Formula & Space group & System & Method & Remark & Result & measured \\
\hline
SrB2O4 & Pbcn & - & r2SCAN & - & frequency of the highest phonon mode 1587 cm⁻¹; average phonon frequency 574 cm⁻¹; equivalent Debye temperature for the first phonon frequency moment 1101 K; maximum phonon gap 74 cm⁻¹; energy of zero-point lattice vibrations 106.7 meV per atom; c_V(298 K) 0.606 J/(g K) & - \\
orthorhombic La2NiIrZn4 & Amm2 & - & r2SCAN & - & plasma frequency 3.86 eV; rms electron group velocity at E_F 4.90 ×10⁵ m/s; figure of merit ρ_0λ 17.2 ×10⁻¹⁶ Ω m²; ω_p,min 2.90 eV; maximum plasma energy ħω_p 4.74 eV; resistivity–mean free path product along the best axis 11.4 ×10⁻¹⁶ Ω m² & - \\
rhombohedral Na4Er3YSe8 & R-3m & - & r2SCAN+rVV10 & - & E_hull 0.0 meV per atom; calculated density 5.52 g/cm3 & - \\
orthorhombic Zr3RhPt2ZnIn2 & Amm2 & - & r2SCAN & - & real part of the dielectric function at 633 nm 12; imaginary dielectric function ε_2(633 nm) 24 & - \\
orthorhombic Ba3SiS5 & Pnma & - & r2SCAN & - & bulk modulus 43 GPa & - \\
orthorhombic YAlB & Cmcm & - & PBEsol & - & computed VBM–CBM gap 0.00 eV & - \\
K3Sb2(NO3)2F7 & C2/m & holes & r2SCAN + SOC & The holes are so heavy that they may hop rather than move in bands, which the calculation assumes & highest power factor normalised by the relaxation time at room temperature 2.3 ×10¹⁰ W/(m K² s); highest power factor normalised by the relaxation time at 600 K 2.3 ×10¹⁰ W/(m K² s); highest power factor normalised by the relaxation time at 900 K 2.5 ×10¹⁰ W/(m K² s) & - \\
CuPt-ordered Ga2PAs & - & P = 1 GPa & r2SCAN & - & lowest optical-branch frequency at the BZ center (negative for an imaginary mode) 72.68 cm⁻¹ & - \\
C2H11N2O4P & P21/c & - & r2SCAN+rVV10 shifted to the HSE06 gap & - & refractive index in the long-wavelength limit 1.54; ε_∞ 2.37; real part of the complex refractive index at 589 nm 1.55; Δn(λ → ∞) 0.025; birefringence at 589 nm 0.026; Abbe number 81 & - \\
tetragonal LaOBr & P4/nmm & - & vdW-DF-cx & - & a-axis length 4.124 Å; unit-cell edge length c 7.339 Å & a = 4.162, c = 7.381 Å (tetragonal layered, powder XRD) \\
rhombohedral YHf3Fe8 & R3m & - & r2SCAN & - & Y 4d contribution to N(E_F) in states per eV per Y atom 0.35; Hf 5d contribution to N(E_F) in states per eV per Hf atom 0.48; Fe 3d contribution to N(E_F) in states per eV per Fe atom 0.38 & - \\
tetragonal Li2YPuF8 & I-4 & - & r2SCAN & - & E_hull 26 meV per atom; atomisation energy per atom 5.39 eV atom⁻¹; calculated density 5.50 g/cm3; heat of formation with spin-orbit effects included -3.904 eV atom⁻¹ & - \\
orthorhombic Cs2Sn2ICl5 & Amm2 & - & r2SCAN+rVV10 & - & number of electrons in occupied 5p states per Cs atom 6.0; cesium 5p band centre (filled states only, valence band top at zero) -8.93 eV; number of electrons in occupied 5s states per Sn atom 1.9; tin 5s band centre (filled states only, valence band top at zero) -5.93 eV; number of electrons in occupied 5p states per Sn atom 1.5; number of electrons in occupied 5p states per I atom 5.4 & - \\
amorphous Si65B25Mg10 oxynitride with 59% N & - & - & r2SCAN & a learned potential made the glass & static relative permittivity 6.598 & - \\
Zr6GaP2 & P-62m & +1.5% biaxial strain in the (0001) plane & PBEsol & - & average DOS within approximately ±0.2 eV of the Fermi level 0.377 states/eV per atom; strain energy E_s 6.369 meV per atom; average in-plane normal stress (+ tensile, − compressive) 3.644 GPa & - \\
CuAu-ordered CuInS2 & P-4m2 & (110) plane strained biaxially by +3%, remaining dimensions unchanged & BEEF-vdW & - & lowest optical-branch frequency at the BZ center (negative for an imaginary mode) 68.37 cm⁻¹ & - \\